{"compound": "GeP", "space_group": "R3m", "system": "sheet, 1 layer", "method": "rVV10", "energy of formation [eV per atom]": 0.06}
{"compound": "Ba2Sr2O(O2)3", "space_group": "P4/m, no. 83", "method": "r2SCAN+rVV10", "energy of formation [eV per atom]": -2.23}
{"compound": "CuCo(PO4)2", "space_group": "P2_1/m, no. 11", "method": "DFT (r2SCAN)", "energy of formation [eV per atom]": -1.70}
{"compound": "Cu6ZnGe (copper zinc germanide)", "space_group": "P-6m2, no. 187", "method": "DFT (r2SCAN)", "energy of formation [eV per atom]": -0.03}
{"compound": "V-Ru compound V11Ru", "space_group": "Immm, no. 71", "method": "DFT (r2SCAN)", "energy of formation [eV per atom]": -0.13}
{"compound": "Ag3TaF8 (silver tantalum fluoride)", "space_group": "P1, no. 1", "method": "r2SCAN+rVV10", "energy of formation [eV per atom]": -2.41}
{"compound": "Sr2CdSi (strontium cadmium silicide)", "space_group": "Amm2, no. 38", "method": "WC", "remark": "doubtful: it includes the strain energy of another functional's geometry", "energy of formation [eV per atom]": -0.40}
{"compound": "BaFe2Se3 (barium iron selenide)", "space_group": "Pnma, no. 62", "method": "hybrid DFT (HSE06)", "energy of formation [eV per atom]": -1.17}
{"compound": "Na3CeHo2S6 (sodium cerium holmium sulfide)", "space_group": "C2/m, no. 12", "method": "DFT (r2SCAN)", "energy of formation [eV per atom]": -2.13}
{"compound": "Cs2KRbAu2P2", "space_group": "Pm, no. 6", "method": "DFT-PBEsol", "energy of formation [eV per atom]": -0.46}
{"compound": "Ni3In", "space_group": "I4/mmm", "experimental value": "Ni3In (P63/mmc): formation enthalpy = -46.93 kJ/mol (298.15 K, experimental value quoted from Schmid)", "method": "DFT (r2SCAN)", "energy of formation [eV per atom]": -0.02}
{"compound": "Na2Mn(SeO4)2·2H2O", "space_group": "P21/c", "method": "r2SCAN+U", "energy of formation [eV per atom]": -1.36}
{"compound": "CrNi5As (chromium nickel arsenide)", "space_group": "P4/mmm, no. 123", "method": "DFT (r2SCAN)", "energy of formation [eV per atom]": -0.06}
{"compound": "Ru-Rh-Ni-Al compound Ru2RhNiAl4", "space_group": "Pmm2, no. 25", "method": "hybrid DFT (HSE06)", "energy of formation [eV per atom]": -1.02}
{"compound": "CuAgAlFeS4", "space_group": "P2", "system": "2 + 2 superlattice", "method": "DFT (LDA)", "remark": "not the ground state; doubtful: it includes the strain energy of another functional's geometry", "energy of formation [eV per atom]": -0.55}
{"compound": "Ca2AgHgAs2", "space_group": "P-6m2", "method": "hybrid DFT (HSE06)", "remark": "doubtful: it includes the strain energy of another functional's geometry", "energy of formation [eV per atom]": -0.67}
{"compound": "VFe2ScN (vanadium iron scandium nitride)", "space_group": "P4/mmm, no. 123", "method": "TM", "energy of formation [eV per atom]": -0.29}
{"compound": "La4GaC (lanthanum gallium carbide)", "space_group": "Cmc2_1, no. 36", "method": "DFT (r2SCAN)", "energy of formation [eV per atom]": -0.29}
{"compound": "BaTiO3 (barium titanium oxide)", "space_group": "C222_1, no. 20", "experimental value": "BaTiO3 (P4mm): formation enthalpy = -1660 kJ/mol (298 K, Barin's thermochemical tables)", "method": "DFT (r2SCAN)", "energy of formation [eV per atom]": -3.39}
{"compound": "Na2PrDyO4", "space_group": "I-4m2", "method": "DFT (r2SCAN)", "energy of formation [eV per atom]": -2.93}
{"compound": "PaSb", "space_group": "Pm-3m", "method": "r2SCAN+rVV10", "energy of formation [eV per atom]": -0.57}
{"compound": "V5WAl2", "space_group": "P-4m2", "method": "DFT (r2SCAN)", "energy of formation [eV per atom]": -0.17}
{"compound": "C20H20F6O4PS8", "space_group": "P-1", "method": "r2SCAN+rVV10", "energy of formation [eV per atom]": -0.42}
{"compound": "Tl2Hg3Se4 (thallium mercury selenide)", "space_group": "C2/c, no. 15", "method": "BEEF-vdW", "energy of formation [eV per atom]": -0.21}